First-principles data

rhombohedral BiSbTeSe$_2$ (R3m) / r²SCAN and r²SCAN+rVV10 / static permittivity 76.5; vs observed: BiSbTeSe2 (alloy, R-3m): static permittivity 200 (in the basal plane, Drude-Lorentz fit of far-infrared reflectivity)
rhombohedral PdSr$_4$O$_6$ (R-3c) / r2SCAN / static permittivity 14.6
orthorhombic InScSr$_2$S$_5$ (Cmc2$_1$) / r2SCAN / static permittivity 16.3
orthorhombic C$_8$H$_6$CdCl$_2$N$_4$ (Cmcm) / r²SCAN and r²SCAN+rVV10 (remark: has imaginary modes) / static permittivity 4.7